When C2H5ClCuO4 in P21/c, No. 14 is calculated with r2SCAN+rVV10, the field gradient Vzz (Cu) is -12.9 ×10²¹ V/m², the field gradient's asymmetry (Cu) is 0.23, the quadrupole coupling size (Cu) is 68.7 MHz, the highest NQR line (Cu) is 34.6 MHz, the field gradient Vzz (Cl) is 11.2 ×10²¹ V/m² and the field gradient's asymmetry (Cl) is 0.63. We ran r2SCAN on CePt2B in P6222, No. 180 and found that its mean interband ε2 from 800 to 2500 nm is 35. When La2CoGa10 in I4/mmm, No. 139 is calculated with r2SCAN, the width of hyperbolic range is 0.00 eV and the mean interband ε2 from 800 to 2500 nm is 41. When Na2SnTeO6 (P21/c) is measured, the volume is 11.35 Å³/atom (diffraction). We ran r2SCAN on Na2SnTeO6 in P-31c, No. 163 and found that its volume is 13 Å³ per atom.